Crystal & Space group & experiment & Method & Result \\
\hline
C$_5$H$_6$LiN$_3$O$_3$ & P2$_1$/c & - & r2SCAN+rVV10 & shear modulus 13.1 GPa; Young's modulus 33.5 GPa; Poisson ratio 0.28; density 1.76 g/cm³; hydrostatic bulk modulus 21.9 GPa; universal anisotropy index 2.6 \\
GaSe$_2$ & Pm & - & r2SCAN+rVV10 & shear modulus 11.0 GPa; Young's modulus 28.8 GPa; Poisson ratio 0.31; density 5.02 g/cm³; hydrostatic bulk modulus 22.5 GPa; universal anisotropy index 18 \\
C49 hafnium disilicide & Cmcm & - & r²SCAN & shear modulus 102 GPa; Young's modulus 244 GPa \\
WMo6 & I4/mmm & - & r²SCAN & shear modulus 131 GPa; Young's modulus 341 GPa; Poisson ratio 0.30; density 11.5 g/cm³; hydrostatic bulk modulus 280 GPa; universal anisotropy index 0.20 \\
Al$_3$Y$_2$Si & Pmm2 & - & r²SCAN & shear modulus 50.2 GPa; Young's modulus 123 GPa; Poisson ratio 0.22; density 3.77 g/cm³; hydrostatic bulk modulus 63.7 GPa; universal anisotropy index 1.9 \\
hexagonal tungsten carbide & P$\bar{6}$m2 & shear modulus 270 GPa (ceramic, typical value), Young's modulus 717 GPa (fiber or wire), Poisson's ratio 0.22 (hexagonal), density 15.6 g/cm³ (298 K), bulk modulus 397 GPa (powder, synchrotron XRD in a diamond anvil cell) & r²SCAN & shear modulus 297 GPa; Young's modulus 715 GPa; Poisson ratio 0.21; density 15.6 g/cm³; hydrostatic bulk modulus 403 GPa; universal anisotropy index 0.15 \\
gold diantimonide & Pa$\bar{3}$ & density 9.91 g/cm³ (aurostibite, calculated from X-ray cell) & r²SCAN & shear modulus 29.6 GPa; Young's modulus 79.2 GPa; Poisson ratio 0.34; density 9.58 g/cm³; hydrostatic bulk modulus 81.5 GPa; universal anisotropy index 0.23 \\
SnCdSbP & I2$_1$2$_1$2$_1$ & - & r2SCAN+rVV10 & shear modulus 23.6 GPa; Young's modulus 61.7 GPa; Poisson ratio 0.31; density 5.40 g/cm³; hydrostatic bulk modulus 53.2 GPa; universal anisotropy index 0.66 \\
Ba3ScAl2O8 & C2/m & - & r²SCAN & shear modulus 59.7 GPa; Young's modulus 150 GPa; Poisson ratio 0.26; density 5.05 g/cm³; hydrostatic bulk modulus 103 GPa; universal anisotropy index 0.55 \\
Ga$_2$Co$_5$V & I4/mmm & - & r²SCAN & shear modulus 92.0 GPa; Young's modulus 235 GPa; Poisson ratio 0.28; density 8.64 g/cm³; hydrostatic bulk modulus 175 GPa; universal anisotropy index 0.90 \\
Ba$_8$Hf$_6$O$_{21}$ & P1 & - & r²SCAN & shear modulus 71 GPa; Young's modulus 179 GPa \\
ZnPt$_2$Si$_2$ & C2/m & - & r²SCAN & shear modulus 64.5 GPa; Young's modulus 171 GPa; Poisson ratio 0.32; density 10.6 g/cm³; hydrostatic bulk modulus 157 GPa; universal anisotropy index 0.87 \\